Computed values

compound, space group, system, theory, volume [Å³/atom], expt.
SnYLaBaOS, Cmcm, -, r²SCAN+rVV10, 25.3, -
L10 HgPd, -, -, r2SCAN meta-GGA, 17.5, volume = 16.91 Å³/atom (diffraction)
Ga₃AlP₂As₂, R3m, -, PET-OMAD-S (machine-learned potential), 21.4, -
VAuCl₆, P-1, -, r²SCAN+U+rVV10, 27.4, -
MnP-type ZrTe, Pnma, -, PET-OMat-S (machine-learned potential), 24.7, "volume = 24.20 Å³/atom (293 K, diffraction)"
TiAu2, Immm, -, r2SCAN meta-GGA, 16.9, TiAu2 (I4/mmm): volume = 16.74 Å³/atom (diffraction)
CdAg₂I₄, I-42m, biaxially strained by +2.4% in the (100) plane, HISS, 40.0, -
Zn₃AgMg, P2₁/m, -, r2SCAN meta-GGA, 16.3, -
TiZrSe₆, Pm, -, r²SCAN+D3(BJ), 22.8, -
Al₃CoIr₂, P4/mmm, -, optB88-vdW, 13.2, -
MoZr₂Sb, P4/mmm, -, r2SCAN meta-GGA, 20.4, -
DyNaK₂F₆, I4/m, -, r2SCAN meta-GGA, 16.3, -
B1 PrAs, -, -, PBE0, 28.1, volume = 26.96 Å³/atom (diffraction)
Mg2C, Fm-3m, +1.5% biaxial strain in the (001) plane, r²SCAN+D4, 13.6, -
VMoB₄, Immm, -, GGA-PBEsol, 8.2, -
ZrHf₂S₃Se₃, P3m1, under 1 GPa, r²SCAN+D3(BJ), 23.2, -
InBiTe, P-3m1, -, r2SCAN meta-GGA, 38.1, -
NpLuBa₂O₆, Fm-3m, -, r2SCAN meta-GGA, 16.1, -
In₅Cu₂Mg₄, P2/m, -, r2SCAN meta-GGA, 20.6, -
Ga₂Lu₆N, Fm-3m, -, GGA-PBEsol, 21.0, -
Ag5Sn, R32, +3.6% biaxial strain in the (10-10) plane, r²SCAN+D3(BJ)-ATM, 18.6, -
B₂NSb, R3m, -, DFT-LDA, 11.6, -
AgBSe₂, Cm, -, r²SCAN+rVV10, 23.4, -
TmErO₂Se, P2₁/m, -, r2SCAN meta-GGA, 17.7, -
Au₆Ag₂Ge, Cmmm, -, r2SCAN meta-GGA, 17.9, -
Cu2HgSiSe3.583S0.417, Pmn21, random alloy, r2SCAN meta-GGA, 22.2, -
NiRu₃WSi₅, P4mm, -, HSE06 hybrid DFT, 12.3, -
CuC2N3, Cmcm, -, PBEsol+D3(BJ), 11.7, -
YSiB, P-6m2, -, r2SCAN meta-GGA, 15.1, -
Co₉ZrY₂, R-3m, -, r2SCAN meta-GGA, 14.2, -
IrWNb₁₄, Cmmm, -, r2SCAN meta-GGA, 17.5, -
Bi₄Sc₅S, I4/mmm, -, HSE06 hybrid DFT, 25.1, -